{"formula": "ScRuSi", "sg": "P-62m", "experimental value": "ScRuSi (Pnma): Sommerfeld coefficient 12.09 mJ/(mol K²) (from 1.8 to 6 K, from the heat capacity, on a polycrystal)", "xc": "r2SCAN meta-GGA", "ΔSC [meV]": 0.021, "London magnetic penetration depth [nm]": 94, "coherence length [nm]": 3200, "γ (with electron-phonon mass enhancement) [mJ/(K² mol of formula units)]": 1.8, "density of states at the Fermi level for both spins [per eV per atom]": 0.19, "free-carrier plasma frequency [eV]": 2.4}
{"formula": "Hf", "sg": "P63/mmc", "experimental value": "Hf (phase not stated): Sommerfeld coefficient 2.15 mJ/(mol K²) (normal state, high-purity sample, low-temperature calorimetry)", "xc": "PBEsol+SOC", "ΔSC [meV]": 0.92, "relative spread of the superconducting gap [%]": 31, "London magnetic penetration depth [nm]": 58, "coherence length [nm]": 44, "γ (with electron-phonon mass enhancement) [mJ/(K² mol of formula units)]": 5.8, "density of states at the Fermi level for both spins [per eV per atom]": 1.30}
{"formula": "Mo3P", "sg": "I-42m", "experimental value": "Sommerfeld coefficient 10.32 mJ/(mol K²) (by heat capacity, on a polycrystal)", "xc": "r2SCAN meta-GGA", "ΔSC [meV]": 1.9, "relative spread of the superconducting gap [%]": 19, "London magnetic penetration depth [nm]": 100, "coherence length [nm]": 14, "γ (with electron-phonon mass enhancement) [mJ/(K² mol of formula units)]": 14, "density of states at the Fermi level for both spins [per eV per atom]": 0.75}
{"formula": "LaPtGe", "sg": "I41md", "experimental value": "Sommerfeld coefficient 7.11 mJ/(mol K²) (from 3.2 to 7.7 K, by heat capacity, on a polycrystal)", "xc": "r2SCAN meta-GGA", "ΔSC [meV]": 0.96, "relative spread of the superconducting gap [%]": 55, "London magnetic penetration depth [nm]": 91, "coherence length [nm]": 41, "γ (with electron-phonon mass enhancement) [mJ/(K² mol of formula units)]": 8.2, "density of states at the Fermi level for both spins [per eV per atom]": 0.59}
{"formula": "tetragonal Ta", "sg": "P-421m", "experimental value": "Ta (Im-3m): Sommerfeld coefficient 5.94 mJ/(mol K²) (low-temperature calorimetry)", "xc": "r2SCAN meta-GGA", "ΔSC [meV]": 0.41, "relative spread of the superconducting gap [%]": 28, "London magnetic penetration depth [nm]": 140, "coherence length [nm]": 51, "γ (with electron-phonon mass enhancement) [mJ/(K² mol of formula units)]": 3.5, "density of states at the Fermi level for both spins [per eV per atom]": 0.91}
{"formula": "IrTe2", "sg": "P-3m1", "experimental value": "IrTe2 (C2/m): Sommerfeld coefficient 1.8 mJ/(mol K²) (at low temperatures, from the heat capacity, on a polycrystal)", "xc": "PBEsol+SOC", "ΔSC [meV]": 0.44, "relative spread of the superconducting gap [%]": 31, "London magnetic penetration depth [nm]": 56, "coherence length [nm]": 160, "γ (with electron-phonon mass enhancement) [mJ/(K² mol of formula units)]": 7.2, "density of states at the Fermi level for both spins [per eV per atom]": 0.60}
{"formula": "OsB2", "sg": "P63/mmc", "experimental value": "OsB2 (Pmmn): Sommerfeld coefficient 1.95 mJ/(mol K²) (below 10 K, by heat capacity, on a single crystal)", "xc": "r2SCAN meta-GGA", "ΔSC [meV]": 0.73, "relative spread of the superconducting gap [%]": 86, "London magnetic penetration depth [nm]": 67, "coherence length [nm]": 70, "γ (with electron-phonon mass enhancement) [mJ/(K² mol of formula units)]": 3.6, "density of states at the Fermi level for both spins [per eV per atom]": 0.31}
{"formula": "SnTaS2", "sg": "P63/mmc", "experimental value": "Sommerfeld coefficient 4.44 mJ/(mol K²) (at a low temperature, from the heat capacity, on a single crystal)", "xc": "PBEsol+SOC", "ΔSC [meV]": 0.14, "relative spread of the superconducting gap [%]": 120, "London magnetic penetration depth [nm]": 55, "coherence length [nm]": 660, "γ (with electron-phonon mass enhancement) [mJ/(K² mol of formula units)]": 4.7, "density of states at the Fermi level for both spins [per eV per atom]": 0.33}
{"formula": "hcp Os", "experimental value": "Sommerfeld coefficient 2.4 mJ/(mol K²) (hex)", "xc": "PBEsol+SOC", "ΔSC [meV]": 0.064, "London magnetic penetration depth [nm]": 29, "coherence length [nm]": 1800, "γ (with electron-phonon mass enhancement) [mJ/(K² mol of formula units)]": 2.0, "density of states at the Fermi level for both spins [per eV per atom]": 0.60, "free-carrier plasma frequency [eV]": 8.1}
{"formula": "L12 LaSn3", "sg": "Pm-3m", "experimental value": "Sommerfeld coefficient 11.68 mJ/(mol K²)", "xc": "PBEsol+SOC", "ΔSC [meV]": 0.56, "relative spread of the superconducting gap [%]": 24, "London magnetic penetration depth [nm]": 40, "coherence length [nm]": 170, "γ (with electron-phonon mass enhancement) [mJ/(K² mol of formula units)]": 11, "density of states at the Fermi level for both spins [per eV per atom]": 0.66}
{"formula": "Mo3Sb7", "sg": "Im-3m", "experimental value": "Sommerfeld coefficient 31.8 mJ/(mol K²) (in the slightly tetragonal phase below 53 K, from 2.8 to 7.7 K, by heat capacity, on a single crystal)", "xc": "r2SCAN meta-GGA", "ΔSC [meV]": 1.8, "relative spread of the superconducting gap [%]": 25, "London magnetic penetration depth [nm]": 120, "coherence length [nm]": 12, "γ (with electron-phonon mass enhancement) [mJ/(K² mol of formula units)]": 45, "density of states at the Fermi level for both spins [per eV per atom]": 0.86}
{"formula": "rock-salt LaTe", "sg": "Fm-3m", "experimental value": "Sommerfeld coefficient 5.24 mJ/(mol K²) (NaCl type, separated from specific heat at medium temperatures)", "xc": "PBEsol+SOC", "ΔSC [meV]": 0.024, "London magnetic penetration depth [nm]": 47, "coherence length [nm]": 4000, "γ (with electron-phonon mass enhancement) [mJ/(K² mol of formula units)]": 4.8, "density of states at the Fermi level for both spins [per eV per atom]": 0.73, "free-carrier plasma frequency [eV]": 5.0}
{"formula": "Ca3Ir4Ge4", "sg": "I-43m", "experimental value": "Sommerfeld coefficient 25 mJ/(mol K²) (roughly, at low temperatures, from the heat capacity, on a polycrystal)", "xc": "r2SCAN meta-GGA", "ΔSC [meV]": 0.79, "relative spread of the superconducting gap [%]": 21, "London magnetic penetration depth [nm]": 120, "coherence length [nm]": 31, "γ (with electron-phonon mass enhancement) [mJ/(K² mol of formula units)]": 35, "density of states at the Fermi level for both spins [per eV per atom]": 0.75}
{"formula": "Nb3Sb", "sg": "Pm-3n", "experimental value": "Sommerfeld coefficient 4.4 mJ/(mol K²) (A15, heat capacity)", "xc": "r2SCAN meta-GGA", "ΔSC [meV]": 0.018, "London magnetic penetration depth [nm]": 97, "coherence length [nm]": 3100, "γ (with electron-phonon mass enhancement) [mJ/(K² mol of formula units)]": 4.0, "density of states at the Fermi level for both spins [per eV per atom]": 0.31, "free-carrier plasma frequency [eV]": 2.4}
{"formula": "fluorite-type CoSi2", "sg": "Fm-3m", "experimental value": "Sommerfeld coefficient 3.69 mJ/(mol K²) (low-temperature specific heat), plasma energy 5.8 eV (optical)", "xc": "r2SCAN meta-GGA", "ΔSC [meV]": 0.060, "London magnetic penetration depth [nm]": 36, "coherence length [nm]": 2000, "γ (with electron-phonon mass enhancement) [mJ/(K² mol of formula units)]": 3.1, "density of states at the Fermi level for both spins [per eV per atom]": 0.32, "free-carrier plasma frequency [eV]": 6.6}
{"formula": "Zr2Ir", "sg": "I4/mcm", "experimental value": "Sommerfeld coefficient 17.4 mJ/(mol K²) (by heat capacity, on a polycrystal)", "xc": "PBEsol+SOC", "ΔSC [meV]": 2.8, "relative spread of the superconducting gap [%]": 48, "London magnetic penetration depth [nm]": 100, "coherence length [nm]": 6.7, "γ (with electron-phonon mass enhancement) [mJ/(K² mol of formula units)]": 25, "density of states at the Fermi level for both spins [per eV per atom]": 1.34}
{"formula": "BaPtP", "sg": "P213", "experimental value": "Sommerfeld coefficient 2.7 mJ/(mol K²) (from 2.0 to 3.2 K, from the heat capacity, on a polycrystal)", "xc": "PBEsol+SOC", "ΔSC [meV]": 0.018, "London magnetic penetration depth [nm]": 150, "coherence length [nm]": 2100, "γ (with electron-phonon mass enhancement) [mJ/(K² mol of formula units)]": 3.4, "density of states at the Fermi level for both spins [per eV per atom]": 0.36, "free-carrier plasma frequency [eV]": 1.6}
{"formula": "La2Ni2In", "sg": "P4/mbm", "experimental value": "Sommerfeld coefficient 13 mJ/(mol K²) (from 1 to 4 K, from the heat capacity, on single crystals)", "xc": "r2SCAN meta-GGA", "ΔSC [meV]": 0.41, "relative spread of the superconducting gap [%]": 25, "London magnetic penetration depth [nm]": 70, "coherence length [nm]": 120, "γ (with electron-phonon mass enhancement) [mJ/(K² mol of formula units)]": 14, "density of states at the Fermi level for both spins [per eV per atom]": 0.69}
{"formula": "Ti3P-type Nb3Si", "experimental value": "Nb3Si (A15, Pm-3n): Sommerfeld coefficient 24 mJ/(mol K²)", "xc": "DFT (PBEsol)", "ΔSC [meV]": 0.047, "London magnetic penetration depth [nm]": 110, "coherence length [nm]": 720, "γ (with electron-phonon mass enhancement) [mJ/(K² mol of formula units)]": 7.4, "density of states at the Fermi level for both spins [per eV per atom]": 0.56, "free-carrier plasma frequency [eV]": 2.1}
{"formula": "V2H", "sg": "I41/amd", "experimental value": "VH0.5 (alloy): Sommerfeld coefficient 4.54 mJ/(mol K²)", "xc": "r2SCAN meta-GGA", "ΔSC [meV]": 0.87, "relative spread of the superconducting gap [%]": 47, "London magnetic penetration depth [nm]": 49, "coherence length [nm]": 54, "γ (with electron-phonon mass enhancement) [mJ/(K² mol of formula units)]": 8.3, "density of states at the Fermi level for both spins [per eV per atom]": 0.70}
{"formula": "L12 TiRh3", "experimental value": "Sommerfeld coefficient 11.4 mJ/(mol K²) (low-temperature specific heat)", "xc": "r2SCAN meta-GGA", "ΔSC [meV]": 0.086, "London magnetic penetration depth [nm]": 38, "coherence length [nm]": 860, "γ (with electron-phonon mass enhancement) [mJ/(K² mol of formula units)]": 11, "density of states at the Fermi level for both spins [per eV per atom]": 0.82, "free-carrier plasma frequency [eV]": 6.2}
{"formula": "MoP", "sg": "I41md", "experimental value": "MoP (P-6m2): Sommerfeld coefficient 2.38 mJ/(mol K²) (from the heat capacity, on a single crystal)", "xc": "r2SCAN meta-GGA", "ΔSC [meV]": 0.51, "relative spread of the superconducting gap [%]": 100, "London magnetic penetration depth [nm]": 54, "coherence length [nm]": 110, "γ (with electron-phonon mass enhancement) [mJ/(K² mol of formula units)]": 4.7, "density of states at the Fermi level for both spins [per eV per atom]": 0.64}
{"formula": "LaIr2Si2", "sg": "P4/nmm", "experimental value": "Sommerfeld coefficient 8.1 mJ/(mol K²) (from the heat capacity, on a polycrystal)", "xc": "PBEsol+SOC", "ΔSC [meV]": 0.15, "relative spread of the superconducting gap [%]": 35, "London magnetic penetration depth [nm]": 65, "coherence length [nm]": 390, "γ (with electron-phonon mass enhancement) [mJ/(K² mol of formula units)]": 8.4, "density of states at the Fermi level for both spins [per eV per atom]": 0.48}
{"formula": "LaRu2P2", "sg": "I4/mmm", "experimental value": "Sommerfeld coefficient 11.5 mJ/(mol K²) (by heat capacity, on single crystals)", "xc": "r2SCAN meta-GGA", "ΔSC [meV]": 0.50, "relative spread of the superconducting gap [%]": 89, "London magnetic penetration depth [nm]": 58, "coherence length [nm]": 120, "γ (with electron-phonon mass enhancement) [mJ/(K² mol of formula units)]": 11, "density of states at the Fermi level for both spins [per eV per atom]": 0.55}
{"formula": "CaCu5-type LaCu5", "experimental value": "Sommerfeld coefficient 14.4 mJ/(mol K²) (Haucke compound, polycrystal, low-temperature calorimetry)", "xc": "r2SCAN meta-GGA", "ΔSC [meV]": 0.12, "London magnetic penetration depth [nm]": 47, "coherence length [nm]": 580, "γ (with electron-phonon mass enhancement) [mJ/(K² mol of formula units)]": 13, "density of states at the Fermi level for both spins [per eV per atom]": 0.62, "free-carrier plasma frequency [eV]": 5.1}
{"formula": "alpha-WB", "sg": "I41/amd", "experimental value": "Sommerfeld coefficient 2.12 mJ/(mol K²)", "xc": "PBEsol+SOC", "ΔSC [meV]": 0.17, "relative spread of the superconducting gap [%]": 50, "London magnetic penetration depth [nm]": 43, "coherence length [nm]": 550, "γ (with electron-phonon mass enhancement) [mJ/(K² mol of formula units)]": 2.0, "density of states at the Fermi level for both spins [per eV per atom]": 0.30}
{"formula": "potassium graphite (KC8)", "experimental value": "Sommerfeld coefficient 6.273 mJ/(mol K²) (low-temperature specific heat)", "xc": "r2SCAN meta-GGA", "ΔSC [meV]": 0.22, "relative spread of the superconducting gap [%]": 69, "London magnetic penetration depth [nm]": 57, "coherence length [nm]": 410, "γ (with electron-phonon mass enhancement) [mJ/(K² mol of formula units)]": 6.4, "density of states at the Fermi level for both spins [per eV per atom]": 0.21}